Simulation summary

* NiNbO4 (P-1, #2): r2SCAN density 5.73 g/cm³, energy above competing phases 72 meV/atom, cohesive energy 5.81 eV/atom
* Cu3V2O8 (P21/c): r2SCAN magnetic moment 0.0 μB per atom
* Sc3Pt5Bi4 (P-43m, #215): r2SCAN+rVV10 formation energy -0.7 eV per atom
* Mg2AgSb (Fm-3m, #225): PBEsol shear modulus (Hill average) 21.78 GPa, Young's modulus (Hill average) 58.00 GPa, elastic constant C11 91.57 GPa, elastic constant C12 40.37 GPa, elastic constant C44 19.54 GPa, Poisson's ratio (Hill average) 0.332
* CsPbBr3 (100) [Pm-3m] grown on SrZrO3 (010) [Pnma]: r2SCAN+rVV10 with HSE06 band edges valence offset (film less substrate) 2.99 eV, conduction offset (film less substrate) -1.29 eV
* K2FeF4 (I4/mmm): r2SCAN+U nearest neighbours (Fe–F) 2.01 Å, nearest neighbours (K–F) 2.59 Å
* Cs2NbNiS4 (Fddd, #70): r2SCAN+rVV10 field gradient Vzz (Cs) -3.69 ×10²¹ V/m², field gradient's asymmetry (Cs) 0.86, quadrupole coupling size (Cs) 0.306 MHz, highest NQR line (Cs) 0.060 MHz, field gradient Vzz (Ni) -17.2 ×10²¹ V/m², field gradient's asymmetry (Ni) 0.17
* Cu2NBr (P-6m2), on the lattice of Cu2NI: PBEsol density of states within about 0.4 eV of the Fermi level 0.442 states/eV per atom
* normal spinel Mg2TiO4: r2SCAN+U bulk modulus 166 GPa; vs observed: bulk modulus 148 GPa (cubic inverse spinel, powder, 300 K, high-pressure XRD)
* Y2Zr2S7 (Imm2, #44): r2SCAN electrons per atom (filled shells, Y 4d) 1.8, electrons per atom (filled shells, Zr 4d) 2.6, electrons per atom (filled shells, S 3p) 4.7, band centre from the valence band top (filled shells, S 3p) -3.00 eV
* RbInS2 (I4/mcm): r2SCAN+rVV10 rms displacement along one axis at 298 K (Rb) 0.138 Å, rms displacement along one axis at 298 K (In) 0.121 Å, rms displacement along one axis at 298 K (S) 0.122 Å
* WNi2Si3 (Pmc21, #26): r2SCAN resistivity times mean free path along worst axis 99.7 ×10⁻¹⁶ Ω m²
* Bi4Po2O9Br2 (P4mm, #99): r2SCAN+rVV10 field gradient Vzz (Br) 3.07 ×10²¹ V/m², field gradient's asymmetry (Br) 0.51, quadrupole coupling size (Br) 22.9 MHz, highest NQR line (Br) 11.9 MHz
* Sr2NiIrAl4 (Amm2, #38): r2SCAN reflectance (450 nm) 37 %, reflectance (550 nm) 47 %, reflectance (633 nm) 54 %, reflectance (650 nm) 55 %
* La6MoO12 (R-3, #148), temperature: 300, mass of: Mo, mass: 183.8: Boltzmann equation in r2SCAN, with Mo's mass set to 183.8 mean lattice thermal conductivity at 300 K by the Boltzmann equation in r2SCAN, with one element's mass changed 3.20 W/(m K), lattice thermal conductivity in its best direction at 300 K by the Boltzmann equation in r2SCAN, with one element's mass changed 3.75 W/(m K), lattice thermal conductivity in its worst direction at 300 K by the Boltzmann equation in r2SCAN, with one element's mass changed 2.92 W/(m K), ratio of the best direction's lattice thermal conductivity to the worst's at 300 K by the Boltzmann equation in r2SCAN, with one element's mass changed 1.28, mean lattice thermal conductivity with one isotope of each element at 300 K by the Boltzmann equation in r2SCAN, with one element's mass changed 3.20 W/(m K), mean width of the phonons, as a share of their frequency, at 300 K by the Boltzmann equation in r2SCAN, with one element's mass changed 3.37 %
* ZnMnRuO6 (P42nm): r2SCAN+U nearest neighbours (Mn–O) 1.87 Å, nearest neighbours (Ru–O) 1.89 Å, nearest neighbours (Zn–O) 2.00 Å